Calculated properties

formula, space group, case, method, remark, result, experiment
PbGe7, P3m1, -, DFT (PBEsol), without LO-TO splitting, highest zone-center phonon 267 cm⁻¹, -
Sr2Cr2OSe2F2, I4/mmm, -, r2SCAN meta-GGA, -, gap slope with pressure -18.4 meV/GPa; computed gap slope with log volume 1.27 eV; computed least direct gap slope with log volume 1.31 eV; log moment slope with log volume 0.20; hydrostatic bulk modulus 68.7 GPa, -
TiNbN2, P63/mmc, (10-13) surface, DFT (PBEsol), -, work function 3.31 eV, -
Heusler VCo2Ga, -, "point defect Ir_Co, 25% Ir", optB86b-vdW, -, density of states within about 0.4 eV of the Fermi level 0.760 states/eV per atom; spin polarisation near the Fermi level 48.15 %; net spin moment of the cell 4.046 μB; largest spin moment on one atom 1.155 μB, -
BiMg2VO6, Pnma, -, PBE+U, -, lattice constant a 12.451 Å; lattice constant b 5.511 Å; lattice constant c 7.998 Å, -
CoIn3Ni4, P4/mmm, -, PET-OMat-S (machine-learned potential), -, shear modulus (Hill average) 35.49 GPa; Young's modulus (Hill average) 97.34 GPa; elastic constant C11 141.8 GPa; elastic constant C12 124.0 GPa; elastic constant C13 112.5 GPa; elastic constant C33 154.0 GPa, -
BaSi7P10, P1, "point defect K_Ba, in the growth that favours it most", r2SCAN with HSE06 band edges, further charges may be stable, formation energy with Fermi level in mid gap 0.53 eV, -
GaN, R3m, on the lattice of AlN, r2SCAN meta-GGA, -, lowest optical phonon at the zone centre (negative if imaginary) 87.85 cm⁻¹; mean electronic relative permittivity 5.136; long-wavelength refractive index (mean over directions) 2.266; birefringence (extraordinary less ordinary index) 0.009, "unstrained GaN (hexagonal, P63mc): electronic permittivity = 5.35 (298 K); unstrained GaN (wurtzite, P63mc): refractive index = 2.4 (at 555 nm, 300 K)"
(11-20) Co2Pd2Ni surface, R3m, 7.8 Å film, DFT (PBEsol), -, surface energy 2.10 J/m², -
Sc2MnPd9, P4/mmm, -, r2SCAN meta-GGA, -, largest spin moment within a sphere 4.21 μB, -
Pd6Au5Bi, Immm, -, HSE06 hybrid DFT, -, computed band gap with spin-orbit coupling 0.00 eV, -
Ruddlesden-Popper Cs2CdCl4, -, -, r2SCAN+rVV10, -, formation energy -2.01 eV per atom, "formation enthalpy = -1326 kJ/mol (powder, 298.1 K, solution calorimetry)"
Cu6Zn5Ga, Cmmm, -, r2SCAN meta-GGA, -, colour CIELAB (L*) 77; colour CIELAB (a*) 17; colour CIELAB (b*) 0.00; colour CIELAB (C*) 17, -
InI3, C2/c, -, r2SCAN+rVV10, -, volume 45.4 Å³ per atom, -
Ba5Ga5Sb, P-6m2, (10-11) surface, r2SCAN meta-GGA, -, surface energy 0.55 J/m², -
ZrTiNb3, Cmcm, -, r2SCAN meta-GGA, -, field gradient Vzz (Zr) 1.79 ×10²¹ V/m²; field gradient's asymmetry (Zr) 0.21; quadrupole coupling size (Zr) 7.63 MHz; highest NQR line (Zr) 2.27 MHz; field gradient Vzz (Ti) -0.20 ×10²¹ V/m²; field gradient's asymmetry (Ti) 0.55, -
HgCd3S4, P-43m, point defect Cr_Cd, HSE06 hybrid DFT, -, transition level above valence band (+2/+1) 0.04 eV; transition level below conduction band (+2/+1) 1.62 eV; transition level above valence band (+1/0) 0.77 eV; transition level below conduction band (+1/0) 0.89 eV, -
Gd3CoNi, C2/m, "(20-1) surface, ending in Gd over Gd and Co", r2SCAN meta-GGA, -, surface energy 0.88 J/m², -
Cs3Cu2NpBr9, P-3m1, -, r2SCAN+U+rVV10, -, formation energy -1.54 eV per atom, -
calcium titanate (010) [Pnma] deposited on SmSF(001) [P4/nmm], -, -, r2SCAN+rVV10 with HSE06 band edges, 4f levels left out, valence offset (film less substrate) -3.61 eV; conduction offset (film less substrate) -1.72 eV, -
Sc4BiS3, Pmmm, -, DFT (PBEsol), -, volume 19.4 Å³ per atom, -
Hf2NiCu3Al2, P3m1, -, r2SCAN meta-GGA, -, formation energy -0.44 eV per atom, -
orthorhombic Cr2Mo3O12, Pbcn, -, r2SCAN+DMFT at 600 K, -, "magnetic ions' share of the states at the poorer edge of the gap by DMFT, taken as 0 if there is no gap or a wide band sets it 34 %", -
Ba2Pt9Al16, Immm, -, r2SCAN meta-GGA, -, unscreened plasma energy of free electrons 4.22 eV; least unscreened plasma energy over polarisations 2.18 eV; lowest plasmon 16.48 eV; plasmonic quality −ε1/ε2 at 633 nm 0.47; sunlight absorbed by an opaque piece 39 %; daylight through a 10 nm film 38 %, -
GdYScSbO7, Imma, -, HSE06 hybrid DFT, -, computed band gap 4.76 eV, -
LiTiO(AsO4), Pnma, -, r2SCAN meta-GGA, -, mean Bader basin volume (Li) 3.1 Å³; mean Bader basin volume (Ti) 7.1 Å³; mean Bader basin volume (As) 7.5 Å³; mean Bader basin volume (O) 14.9 Å³, -
CsLiSO4, Pnma, "point defect F_O, site 4c at 0.04 0.25 0.58, in the growth that favours it most", r2SCAN with HSE06 band edges, "The perfect crystal gains by a distortion that a defect or a carrier set off in another calculation, so it is probably unstable at 0 K, and these numbers are for the undistorted form", formation energy with Fermi level at valence band top (charge +1) -1.67 eV; formation energy with Fermi level at valence band top (charge 0) 1.49 eV; formation energy with Fermi level at valence band top (charge -1) 5.23 eV, -
amorphous In35Zn27Sn26Hf12 oxide, -, -, r2SCAN+rVV10, a learned potential made the glass, density 6.937 g/cm³; Young's modulus 111.784 GPa; mean coordination of the cations 5.464; mean bond length 2.091 Å; formation energy -1.997 eV/atom, -
Zr7Ni10, Cmce, -, r2SCAN meta-GGA, -, elastic constant (C11) 211 GPa; elastic constant (C12) 127 GPa; elastic constant (C13) 130 GPa; elastic constant (C22) 208 GPa; elastic constant (C23) 140 GPa; elastic constant (C33) 207 GPa, -
In4Se3S3, I-4m2, -, r2SCAN+rVV10, -, formation energy -0.71 eV per atom, -
I4/m Hf5Te4(100) on F-43m TaRuSb(110), -, -, r2SCAN+rVV10, -, shortest distance across 2.64 Å; interface dipole -0.913 eV, -
HoSI, Pmmn, -, r2SCAN+rVV10, -, quadrupole coupling size (I) 189 MHz; highest NQR line (I) 56.5 MHz, -